tetragonal intermetallic KIn4 in I4/mmm, #139 by r2SCAN => atomic volume 29.9 Å³ per atom
orthorhombic In4GaB2P7 in Imm2, #44 by PBEsol => atomic volume 19.9 Å³ per atom
monoclinic aluminium monosulfide (AlS) in C2/m, #12 by r2SCAN => atomic volume 23.2 Å³ per atom
TiCo6Si5 in Cmmm, at 6 GPa by HISS => atomic volume 10.5 Å³ per atom
hexagonal intermetallic CdAg6Al in P-6m2, #187 by MACE-MPA-0 (machine-learned potential) => atomic volume 18.0 Å³ per atom
orthorhombic Zn5S2Se3 in Imm2, #44, -2.4% axial strain in the [010] direction by MACE-MPA-0 (machine-learned potential) => atomic volume 22.0 Å³ per atom
KN3 in R-3m by HSE06 => atomic volume 20.9 Å³ per atom [expt.: KN3 (I4/mcm): volume = 16.62 Å³/atom (diffraction)]
tetragonal vanadium gallium germanide (V4GaGe) in P4/mmm, #123 by r2SCAN => atomic volume 13.6 Å³ per atom
hexagonal scandium oxide (Sc3O) in P6_322, #182 by r2SCAN => atomic volume 17.8 Å³ per atom
monoclinic intermetallic La2Ni in C2/m, #12 by r2SCAN => atomic volume 28.2 Å³ per atom
trigonal zirconium tin selenide (ZrSn3Se8) in P-3m1, #164 by r2SCAN+D3(BJ) => atomic volume 26.2 Å³ per atom
kesterite Ag2ZnSiS4, +0.8% axial strain in the [110] direction by PBEsol => atomic volume 20.2 Å³ per atom
monoclinic calcium manganese carbide (Ca3MnC4) in C2/m, #12 by PBEsol => atomic volume 15.1 Å³ per atom
monoclinic scandium vanadium germanide (Sc2V3Ge4) in P2_1/c, #14 by r2SCAN => atomic volume 16.0 Å³ per atom
tetragonal lanthanum aluminum germanide (LaAl2Ge2) in I4/mmm, #139 by r2SCAN => atomic volume 20.6 Å³ per atom [expt.: LaAl2Ge2 (P-3m1): volume = 22.43 Å³/atom (diffraction)]
cubic cesium cadmium tin iodide (Cs2CdSnI6) in Fm-3m, #225 by r2SCAN => atomic volume 45.4 Å³ per atom